DFT results

- MgCN2 in R-3m, No. 166, N-site As (As_N), 1 out of 32: DSH calculated largest E_g near the Fermi energy 5.486 eV, calculated gap between the highest occupied and lowest unoccupied levels 5.486 eV
- RhGe on Ga2AsSb(001): DFT-r2SCAN interfacial energy 0.68 J m⁻²
- Sr2CaYS4 in P2/m, No. 10: DFT-r2SCAN elastic modulus c11 119 GPa, elastic modulus c12 32.3 GPa, elastic modulus c13 42.8 GPa, elastic modulus c22 119 GPa, elastic modulus c23 44.2 GPa, elastic modulus c33 112 GPa
- Sc2SbSe in R-3m, No. 166: DFT-r2SCAN calculated band-gap energy 0.00 eV
- La2NCl2F in Ibam: DFT-r2SCAN shortest La–N bond length 2.33 Å, shortest La–F bond length 2.57 Å, shortest La–Cl bond length 3.14 Å
- In4GaAs5 in I-4: PBE0 calculated band-gap energy 1.05 eV [measured: In0.8Ga0.2As (alloy, zinc blende, F-43m): band gap 0.55 eV (film, 77 K, photoluminescence)]
- NaSc3Se4 in R-3m, No. 166: DFT-r2SCAN calculated density 4.55 g/cm^3, formation energy with respect to competing phases 13 meV per atom, atomization energy per atom 4.73 eV/atom, electronic DOS g(E_F) 0.46 per eV per atom
- ordered SrAu2In0.5Al1.5 in P-4m2, No. 115: DFT-r2SCAN plasma energy 4.95 eV, r.m.s. Fermi speed 7.03 ×10⁵ m/s, ρ_0λ product 14.6 ×10⁻¹⁶ Ω m², plasma frequency along the direction where it is lowest 3.07 eV, largest intraband plasma frequency 5.67 eV, figure of merit ρλ along the optimal transport axis 11.2 ×10⁻¹⁶ Ω m²
- C5H6AgN3O3 in P1, No. 1: r2SCAN+rVV10 formation enthalpy -0.15 eV/atom
- Ruddlesden-Popper Ba2SnO4 in I4/mmm: DFT-r2SCAN magnetic moment 0.00 μB/atom
- Sc3Au4Ga7 in C2/m, No. 12: DFT-PBEsol modulus of elasticity in shear 38 GPa, elastic modulus (E) 102 GPa
- zircon-type HfSiO4, shear strain of +4.5% between the [110] and [001] directions: DFT-r2SCAN mean distance to the closest neighbouring atom 1.699 Å, min. O–1NN distance 1.616 Å, longest O bond length in the first coordination shell 1.631 Å
- TlTaS3 in Pnma, No. 62: B3LYP calculated smallest direct gap 1.99 eV [measured: optical gap 0.78 eV (at an unstated temperature)]
- Ba8IrCu2 in C2/m, No. 12: r2SCAN+rVV10 distance to the convex hull 70 meV per atom, atomization energy per atom 3.10 eV/atom, calculated density 4.41 g/cm^3, formation energy with SOC -0.026 eV/atom
- BaSrF4 in P4/nmm, 2 + 2 superlattice: DFT-PBEsol static dielectric constant κ 7.9
- Sc4CSeS2 in I4/mmm, No. 139: DFT-HSE06 elastic stiffness constant C33 227.3 GPa, elastic stiffness constant C44 61.72 GPa, maximum zone-centre phonon frequency ω_max of the modelled cell 551.5 cm⁻¹, ν (Hill average) 0.210, polycrystalline longitudinal elastic wave velocity v_l 7.195 km s⁻¹, polycrystalline shear wave velocity 4.359 km s⁻¹